First-principles data

compound	space group	system	measured	method	remark	result
ordered Sn$_{2}$Ge$_{0.5}$Si$_{0.5}$C	Pm	+3% uniaxial strain along [100]	-	SevenNet-l3i5 (machine-learned potential)	-	volume per atom 24.4 Å³/atom
SrAg$_{5}$	P6/mmm	+1.5% biaxial strain in the (11-20) plane	unstrained SrAg5 (P6/mmm): volume 21.47 Å³/atom (diffraction)	CHGNet 0.3.0 (machine-learned potential)	-	volume per atom 22.7 Å³/atom
NaBiCl4	C2/c	-	-	hybrid DFT (HSE06)	-	calculated minimum vertical gap between the valence and conduction bands 4.82 eV; calculated band gap including spin-orbit coupling 3.72 eV; calculated SOC-corrected minimum direct gap 3.75 eV
CdMg3STe3	R3m	-	-	PET-MAD-S 1.6 (machine-learned potential)	-	lowest ω$_{opt}$(Γ) (< 0 if imaginary) 51.37 cm^-1
Ca2Pd4Ge3	Cmce	-	-	DFT (r2SCAN)	-	lightness (L*) 80; CIE a* 2; b* 12; CIELAB chroma 13
Au2Zn4Ga	C2/m	-	-	DFT (r2SCAN)	-	electronic density of states N(E$_{F}$) with SO coupling 0.24 per eV per atom
Cs$_{2}$BaI$_{4}$	C2/m	-	-	r²SCAN+rVV10	-	electron effective mass 0.65 m0
CdSn$_{2}$I$_{6}$	C2/m	+1% uniaxial strain along [100]	-	r²SCAN+rVV10	-	strain energy E$_{s}$ 0.145 meV per atom; uniaxial normal stress (compression negative) 0.126 GPa
CsBiGeCl$_{6}$	P312	-	-	r²SCAN+rVV10	-	E above hull 69 meV per atom; crystal binding energy relative to isolated atoms 3.07 eV per atom; density ρ 3.27 g/cm3; energy of formation including the spin-orbit interaction -1.323 eV per atom
NaHg2GaS4	I-42m	-	-	DFT-PBEsol	-	lowest ω$_{opt}$(Γ) (< 0 if imaginary) 21.48 cm^-1
CdBO$_{2}$(OH)	P2$_{1}$/c	-	-	DFT (r2SCAN)	-	E above hull 0.0 meV per atom; crystal binding energy relative to isolated atoms 4.84 eV per atom; density ρ 4.72 g/cm3
YSc$_{5}$S$_{6}$	C2/m	-	-	DFT (r2SCAN)	-	fraction of daylight transmitted by a 10-nm-thick film 78 %; bandwidth of hyperbolic dispersion 0.00 eV; mean imaginary dielectric constant ε₂ due to interband transitions at wavelengths of 800 to 2500 nm 3.3
Hf2ZrN2	R3m	-	-	DFT-PBEsol	-	ρλ figure of merit for basal-plane transport 18.67 10⁻¹⁶ Ω m²; ρλ figure of merit for c-axis transport 11.68 10⁻¹⁶ Ω m²; polycrystalline Poisson's ratio ν (Hill average) 0.400; isotropic aggregate V$_{P}$ 4.760 km/s; shear sound speed (polycrystalline) 1.943 km/s; Debye temperature from elastic wave velocities 272.7 K
amorphous Fe40B30Co30	-	-	-	DFT (r2SCAN)	a learned potential made the glass	harmonic specific heat at 500 K 0.535 J/g·K; harmonic specific heat at 600 K 0.547 J/g·K
Ca8Ga2Al	Immm	-	-	DFT (r2SCAN)	-	Fermi-level density of states 0.31 per eV per atom
Zr$_{5}$TiZn$_{3}$	P6$_{3}$/mcm	-	-	DFT (r2SCAN)	-	formation energy per atom -0.17 eV per atom